DFT results

Task: estimate the r2SCAN+rVV10 result for YHCl in R-3m.
Answer: ρ 3.76 g/cm³, energy relative to competing phases -57 meV/atom, cohesive energy (E_coh) 4.35 eV/atom and Fermi-level density of states 0.15 per eV per atom

Task: estimate the revPBE result for NiAl₃ in P6̄m2 (remark: doubtful).
Answer: Fermi velocity averaged over the Fermi surface 5.971 10⁵ m/s

Q: What does r2SCAN+rVV10 with independent particles and HSE06's gap give for Sr₂Sb₂O₂S₃ in C2/c?
A: The high-frequency dielectric constant ε_∞ in the independent-particle approximation is 7.13, the polarization anisotropy of the absorption onset is 0.72 eV, the maximum theoretical power conversion efficiency (PCE) of a solar absorber layer 500 nm thick is 13.8 % and the abs. coeff. (589 nm) is 0.00 per μm.

Q: What does PBEsol give for TlGaTe₂ in I4/mcm (-3% uniaxial strain along [001])?
A: The wavenumber of the lowest-lying optical phonon at the Brillouin zone centre (negative if imaginary) is 23.81 cm⁻¹.

Task: estimate the r²SCAN result for OsInGa₂ in P4₂/mnm.
Answer: formation energy from the elements -0.16 eV/atom

Task: estimate the r²SCAN result for Th₂SiAs in P4/mmm.
Answer: electrical resistivity due to phonon scattering at room temperature in the direction of highest conductivity, calculated with r²SCAN 19.59 micro-ohm cm, maximum-to-minimum directional resistivity ratio from the r²SCAN functional 1.13, ρ_ph(77 K) from Ziman's formula with r2SCAN 3.32 micro-ohm cm, temperature coefficient of the phonon-limited resistivity at room temperature in r2SCAN 0.37 % per K, Drude momentum relaxation time at room temperature calculated with r²SCAN 15.3 fs and unscreened plasma frequency ω_p from the r²SCAN functional 3.89 eV

Experiment gives CdS (P63mc) a Debye temperature of 215 K (wurtzite, calorimetric, low-temperature limit).
Q: What does PBEsol give for greenockite (CdS)?
A: The θ_D from elastic constants is 217.9 K.

When In0.5Ga0.5N (alloy, wurtzite, P63mc) is measured, the band gap is 1.75 eV (film, 295 K, optical absorption).
Task: estimate the HSE06@PBE result for InGaN₂ in P4̄m2 (-2.4% uniaxial strain along [001]).
Answer: calculated energy band gap 1.42 eV

Q: What does r²SCAN give for GaThN in Cmcm (wavelength: 1064, thickness: 10)?
A: The CIE a* is 5, the b* value is -3, the CIELAB chroma C*_ab is 6, the α_sol (flat surface) is 55 %, the daylight transmittance at a film thickness of 10 nm is 50 % and the bandwidth of hyperbolic dispersion is 1.35 eV.

Experimentally, unstrained NaF (rock-salt, Fm-3m) has a band gap of 12.0 eV (approximate).
Q: What does GW (G0W0@PBEsol) give for rock-salt NaF (-3% uniaxial strain along [110])?
A: The calculated energy band gap is 10.66 eV.

In the lab, Rb2SeCl6 (Fm-3m) shows a volume of 27.59 Å³/atom (diffraction).
Q: What does r2SCAN+rVV10 give for Rb₂SeCl₆ in Fm3̄m?
A: The volume per atom is 27.1 Å³ per atom.

Q: What does GLLB-SC give for PbHCl in P4/nmm (on the lattice of PbFCl)?
A: The calculated energy band gap is 3.36 eV.

Q: What does PBEsol give for SnSi₇C₈ in Pm (+4.5% shear strain between [010] and [001])?
A: The hole conductivity effective mass (directional harmonic mean) is 0.652 m_e.

Q: What does r²SCAN give for Ta₄MnNi in I422 (no spin)?
A: The formation energy from the elements is -0.07 eV/atom.

Q: What does r²SCAN give for Ti3Pt4Sb4 in R3m?
A: The formation energy from the elements is -0.75 eV/atom.

Task: estimate the rev-vdW-DF2 result for HfSi4C4Sn in R3m.
Answer: volume per atom 13.2 Å³ per atom

Task: estimate the PBEsol+DMFT at 600 K, paramagnetic result for Tl₃CrTe₃ in P6₃/m (double counting: following, kelvin: 600).
Answer: paramagnetic DMFT band gap 0.3 eV, largest long-time local moment (z component, paramagnetic DMFT) 3.4 μB and largest unscreened (instantaneous) local moment along one axis within DMFT 3.62 μB

Task: estimate the LDA result for HfAu₂In in Fm3̄m.
Answer: DOS within ~0.2 eV of E_F 0.305 states/eV per atom and Fermi velocity averaged over the Fermi surface 8.036 10⁵ m/s

Task: estimate the r2SCAN+rVV10 result for BeHAsO4·H2O in P1.
Answer: energy relative to competing phases 33 meV/atom

In the lab, SnS2 (P-3m1) shows a band gap of 2.21 eV (single crystal, grown by chemical vapor transport).
Q: What does GW (G0W0@LDA) give for 1T-SnS₂ (-0.5% biaxial strain in the (0001) plane)?
A: The calculated energy band gap is 2.08 eV.

Q: What does r2SCAN+rVV10 give for Al(SCN)Cl₂ in Pmc2₁?
A: The minimum optical vibrational frequency is 27 cm⁻¹, the highest phonon frequency at Γ with the non-analytical term correction is 2236 cm⁻¹, the total bandwidth of hyperbolic dispersion is 270 cm⁻¹ and the ω_min of the polar optical modes is 200 cm⁻¹.

Q: What does r2SCAN+rVV10 give for TlSnF₃ in P4/nmm?
A: The ρ is 6.77 g/cm³, the energy relative to competing phases is 12 meV/atom and the cohesive energy (E_coh) is 3.94 eV/atom.

As measured, unstrained LaS (Fm-3m) has a volume of 25.08 Å³/atom (diffraction).
Q: What does optB88-vdW give for NaCl-type LaS (-1% biaxial strain in the (001) plane)?
A: The volume per atom is 25.2 Å³ per atom.

Q: What does r2SCAN+rVV10 give for TlSbO3 in P-3?
A: The formation energy from the elements is -1.29 eV/atom.

Task: estimate the r2SCAN+rVV10 result for CsTlF₃ in Fm3̄m.
Answer: magnetic moment 0.00 μB/atom

Q: What does r²SCAN give for BaBeP₂O₇ in C2?
A: The clamped-ion permittivity ε_∞ computed with the r2SCAN functional is 2.69.

Q: What does PBEsol give for TaWMo₂ in F4̄3m?
A: The wavenumber of the lowest-lying optical phonon at the Brillouin zone centre (negative if imaginary) is 187.8 cm⁻¹, the dimensionless electron–phonon coupling λ_el-ph is 0.256 and the average distance an electron travels between collisions at room temperature is 17.79 nm.

Experiment gives TiH2 (Fm-3m) a resistivity of 71 μΩ cm (polycrystal, 298 K, AC impedance at 10 Hz).
Q: What does r²SCAN give for tetragonal TiH₂?
A: The phonon-limited basal-plane resistivity at room temperature is 22.85 micro-ohm cm, the c-axis electron-phonon resistivity at room temperature is 21.02 micro-ohm cm, the dimensionless electron–phonon coupling λ_el-ph is 0.241 and the average distance an electron travels between collisions at room temperature is 7.909 nm.

Q: What does r²SCAN give for Li₃Pd₂ZnSi₂ in R3m?
A: The ρ is 5.63 g/cm³, the energy relative to competing phases is 32 meV/atom, the cohesive energy (E_coh) is 3.46 eV/atom and the Fermi-level density of states is 0.28 per eV per atom.

Task: estimate the HSE06@PBE result for AlBN₂ in R3m (-1.6% biaxial strain in the (0001) plane).
Answer: calculated lowest direct bandgap 5.280 eV

Task: estimate the r2SCAN+rVV10 result for LiBePdBr₅ in P2₁/m.
Answer: formation energy from the elements -0.97 eV/atom

Q: What does PBE give for LaRh3Si2 in P6/mmm?
A: The ρ is 8.27 g/cm³, the energy relative to competing phases is 37 meV/atom, the cohesive energy (E_coh) is 6.11 eV/atom and the Fermi-level density of states is 0.25 per eV per atom.